Formula; Symmetry; Method; Result; measured
MnNiP2; Pmc2_1, No. 26; r2SCAN; "largest spin moment within a sphere 1.96 μB; best other order less best altermagnet -8.5 meV per magnetic atom"; -
Ce2CuIn8; P4/mmm, No. 123; r2SCAN; largest spin moment within a sphere 0.97 μB; -
Yb(OH)2Cl; P21/m; r2SCAN+rVV10; largest spin moment within a sphere 0.94 μB; -
Sr2TaVO6; P21/c; r2SCAN+U; "largest spin moment within a sphere 1.48 μB; best other order less best altermagnet -23 meV per magnetic atom"; -
Ca2FeRhO6; P2_1/c, No. 14; r2SCAN+U; "largest spin moment within a sphere 3.86 μB; best other order less best altermagnet -29 meV per magnetic atom"; -
Cs3Ce2BiTe6; C2/m, No. 12; r2SCAN+rVV10; largest spin moment within a sphere 1.05 μB; -
Nb3FeN; Cmcm; r2SCAN; largest spin moment within a sphere 2.05 μB; -
SrGeRuO6; P-31c; r2SCAN; largest spin moment within a sphere 0.96 μB; -
SrLaNiTaO6; F-43m; r2SCAN+U; largest spin moment within a sphere 1.70 μB; -
NiB2O4; C2/c; r2SCAN+U; largest spin moment within a sphere 1.71 μB; -
C10H8CoN6O4S2; P-1, No. 2; r2SCAN+rVV10; largest spin moment within a sphere 2.48 μB; -
Pu2SeCl2; R-3m, No. 166; r2SCAN+rVV10; largest spin moment within a sphere 5.06 μB; -
Tl2Mn2Br7; P-1, No. 2; r2SCAN+U+rVV10; largest spin moment within a sphere 4.43 μB; -
K2FeF5·H2O; C2/c; r2SCAN+U; largest spin moment within a sphere 4.07 μB; -
bavsiite (BaVSi2O7); -; r2SCAN+U; largest spin moment within a sphere 0.70 μB; -
CaCuPdF6; P4_2nm, No. 102; r2SCAN+U; "largest spin moment within a sphere 1.40 μB; mean spin splitting in the top 1 eV of filled states 0.058 eV; mean spin splitting in the bottom 1 eV of empty states 0.048 eV; best other order less best altermagnet 0.9 meV per magnetic atom"; -
NaFeV2O7; C2, No. 5; r2SCAN+U; largest spin moment within a sphere 4.02 μB; -
alpha-calcium chromite; -; r2SCAN+U; "largest spin moment within a sphere 2.43 μB; best other order less best altermagnet -4.3 meV per magnetic atom"; CaCr2O4 (Pnma): ordered moment 2.88 μB (for Cr, 1.5 K, neutron powder diffraction)
Hf2Cr3Si; P6_3/mmc, No. 194; r2SCAN; largest spin moment within a sphere 1.81 μB; -
Sc3Co2Al; P4/mmm, No. 123; r2SCAN; largest spin moment within a sphere 1.33 μB; -
cubic double perovskite Sr2MnWO6; -; r2SCAN+U; largest spin moment within a sphere 4.15 μB; Sr2MnWO6 (P21/c): ordered moment 4.54 μB (for Mn, 2.4 K, neutron powder diffraction)
MgMnGeO4; Imma, No. 74; r2SCAN+U; "largest spin moment within a sphere 4.17 μB; best other order less best altermagnet -3.8 meV per magnetic atom"; -
BaCuRu5O11; P6_3mc, No. 186; r2SCAN; "largest spin moment within a sphere 1.01 μB; mean spin splitting in the top 1 eV of filled states 0.007 eV; mean spin splitting in the bottom 1 eV of empty states 0.002 eV; best other order less best altermagnet 0.6 meV per magnetic atom"; -
Zr3TiSn2; Ibam, No. 72; r2SCAN; largest spin moment within a sphere 1.01 μB; -
Rb2NiMnS4; Fddd, No. 70; r2SCAN+rVV10; largest spin moment within a sphere 2.73 μB; -
YCo3Ga2; P6/mmm; r2SCAN; largest spin moment within a sphere 1.87 μB; -
Mn2PtSe6; C2/m, No. 12; r2SCAN+rVV10; largest spin moment within a sphere 3.24 μB; -